r²SCAN run on monoclinic CaSi₂O₅ finished: phonon entropy S_ph(50 K) = 2.4 J/(mol K), phonon entropy S_ph(100 K) = 15.2 J/(mol K), phonon entropy S_ph(200 K) = 56.0 J/(mol K), phonon entropy S_ph(298 K) = 99.2 J/(mol K), phonon entropy S_ph(600 K) = 205.6 J/(mol K), phonon entropy S_ph(1000 K) = 299.2 J/(mol K)
r²SCAN run on La2Mg4IrPd (Amm2) finished: energy above the ground-state hull = 1 meV atom⁻¹, cohesive energy = 3.76 eV/atom, density of states at the Fermi level = 0.58 per eV per atom, γ_band = 10.96 mJ/(mol K²), theoretical density = 6.00 g/cm^3, formation enthalpy with spin-orbit coupling = -0.511 eV/atom
PET-OMAD-S (machine-learned potential) run on Ti2N2O (Cmc21) finished: lowest zone-centre optic mode frequency (negative when imaginary) = 125.0 cm^-1, mean coefficient of linear thermal expansion at T = 300 K = -4.587 ×10⁻⁶ K⁻¹, Grüneisen constant γ at 300 K = -0.707, constant-pressure heat capacity (Cp) at 300 K = 89.40 J/(mol K), S_298.15 = 89.95 J/(mol K)
PBEsol+DMFT run on rhombohedral Ni₂AuIn₄ (No. 166) finished: Sommerfeld constant = 8.820 mJ/(mol K²)
PBEsol+DMFT run on NdFeSi3 (Fmm2) finished: Sommerfeld constant = 5.280 mJ/(mol K²)
r²SCAN run on monoclinic Mg₃In₄Sn (No. 12) finished: energy above the ground-state hull = 112 meV atom⁻¹, cohesive energy = 2.28 eV/atom, density of states at the Fermi level = 0.44 per eV per atom, γ_band = 8.24 mJ/(mol K²), theoretical density = 5.36 g/cm^3, formation enthalpy with spin-orbit coupling = -0.030 eV/atom
r²SCAN run on orthorhombic Sr₆Ca₅ (No. 71) finished: energy above the ground-state hull = 88 meV atom⁻¹, cohesive energy = 1.85 eV/atom, density of states at the Fermi level = 1.08 per eV per atom, γ_band = 27.9 mJ/(mol K²), theoretical density = 2.14 g/cm^3
r²SCAN run on orthorhombic Sc₄AsS₃ (No. 65) finished: energy above the ground-state hull = 12 meV atom⁻¹, cohesive energy = 5.47 eV/atom, density of states at the Fermi level = 0.46 per eV per atom, γ_band = 8.72 mJ/(mol K²), theoretical density = 3.96 g/cm^3
r2SCAN+rVV10 run on amorphous Si75Y25 oxide (remark: a learned potential made the glass) finished: S_vib(300 K) = 1.91 k_B per atom, E_ZPE = 94.6 meV atom⁻¹
r²SCAN run on rhombohedral BaAl₂Sb₂O₇ (No. 155) finished: phonon entropy S_ph(50 K) = 35 J/(mol K), phonon entropy S_ph(100 K) = 92 J/(mol K), phonon entropy S_ph(200 K) = 192 J/(mol K), phonon entropy S_ph(298 K) = 271 J/(mol K), phonon entropy S_ph(600 K) = 446 J/(mol K), phonon entropy S_ph(1000 K) = 590 J/(mol K)
r²SCAN run on monoclinic PtCuGa (No. 12) finished: energy above the ground-state hull = 102 meV atom⁻¹, cohesive energy = 4.51 eV/atom, density of states at the Fermi level = 0.27 per eV per atom, γ_band = 1.92 mJ/(mol K²), theoretical density = 13.02 g/cm^3, formation enthalpy with spin-orbit coupling = -0.348 eV/atom
PBEsol+DMFT run on orthorhombic Ni₄InSn₂Sb (No. 25) finished: Sommerfeld constant = 11.760 mJ/(mol K²)
r²SCAN run on tetragonal Ca₂Ag₃AlSn₄ (No. 115) finished: energy above the ground-state hull = 43 meV atom⁻¹, cohesive energy = 3.25 eV/atom, density of states at the Fermi level = 0.21 per eV per atom, γ_band = 4.9 mJ/(mol K²), theoretical density = 6.23 g/cm^3, formation enthalpy with spin-orbit coupling = -0.312 eV/atom
PBEsol+DMFT run on tetragonal PtNiAgAl₃ (No. 99), on the lattice of PtNiCuAl3 finished: Sommerfeld constant = 3.756 mJ/(mol K²)
r²SCAN run on orthorhombic HfP₂ (hafnium diphosphide) (No. 62) finished: phonon entropy S_ph(50 K) = 4.8 J/(mol K), phonon entropy S_ph(100 K) = 19.8 J/(mol K), phonon entropy S_ph(200 K) = 52.2 J/(mol K), phonon entropy S_ph(298 K) = 77.4 J/(mol K), phonon entropy S_ph(600 K) = 126.3 J/(mol K), phonon entropy S_ph(1000 K) = 163.8 J/(mol K)
PBEsol+DMFT run on tetragonal Ru₂Pt₂NiAl₅ (No. 123) finished: Sommerfeld constant = 8.44 mJ/(mol K²)
r²SCAN run on orthorhombic Au₂CuGa (No. 38) finished: energy above the ground-state hull = 46 meV atom⁻¹, cohesive energy = 3.49 eV/atom, density of states at the Fermi level = 0.26 per eV per atom, γ_band = 2.40 mJ/(mol K²), theoretical density = 14.14 g/cm^3, formation enthalpy with spin-orbit coupling = -0.100 eV/atom
r²SCAN run on tetragonal TaNb₁₄Ge (No. 123) finished: energy above the ground-state hull = 47 meV atom⁻¹, cohesive energy = 6.42 eV/atom, density of states at the Fermi level = 1.20 per eV per atom, γ_band = 45.3 mJ/(mol K²), theoretical density = 9.02 g/cm^3, formation enthalpy with spin-orbit coupling = -0.051 eV/atom
r²SCAN run on Ta3N5 (Cmcm) finished: average atomic volume at 300 K = 12.88 Å³ per atom, density at 300 K = 9.88 g/cm^3, B_static = 259 GPa, incompressibility at 0 K = 254 GPa, incompressibility at 300 K = 252 GPa, Cp at 300 K = 145.6 J/(mol K); vs experiment: volume 12.82 Å³/atom (diffraction), density 9.85 g/cm³
r²SCAN run on trigonal CaBiOsO₆ (No. 163) finished: energy above the ground-state hull = 15 meV atom⁻¹, cohesive energy = 4.92 eV/atom, density of states at the Fermi level = 0.37 per eV per atom, γ_band = 7.92 mJ/(mol K²), theoretical density = 7.10 g/cm^3, formation enthalpy with spin-orbit coupling = -1.591 eV/atom
r2SCAN+rVV10 run on zero-dimensional perovskite Cs₄SnBr₆ finished: phonon entropy S_ph(50 K) = 162 J/(mol K), phonon entropy S_ph(100 K) = 320 J/(mol K), phonon entropy S_ph(200 K) = 500 J/(mol K), phonon entropy S_ph(298 K) = 608 J/(mol K), phonon entropy S_ph(600 K) = 800 J/(mol K), phonon entropy S_ph(1000 K) = 939 J/(mol K)
r²SCAN run on tetragonal Ca₃Ag₂Au (No. 123) finished: energy above the ground-state hull = 33 meV atom⁻¹, cohesive energy = 3.03 eV/atom, density of states at the Fermi level = 0.78 per eV per atom, γ_band = 10.98 mJ/(mol K²), theoretical density = 6.02 g/cm^3, formation enthalpy with spin-orbit coupling = -0.464 eV/atom
r²SCAN run on tetragonal La₆PtAg (No. 139) finished: energy above the ground-state hull = 56 meV atom⁻¹, cohesive energy = 4.38 eV/atom, density of states at the Fermi level = 1.04 per eV per atom, γ_band = 19.60 mJ/(mol K²), theoretical density = 7.36 g/cm^3, formation enthalpy with spin-orbit coupling = -0.357 eV/atom
r²SCAN run on orthorhombic LaPdAg (No. 51) finished: energy above the ground-state hull = 51 meV atom⁻¹, cohesive energy = 4.22 eV/atom, density of states at the Fermi level = 0.60 per eV per atom, γ_band = 4.26 mJ/(mol K²), theoretical density = 8.24 g/cm^3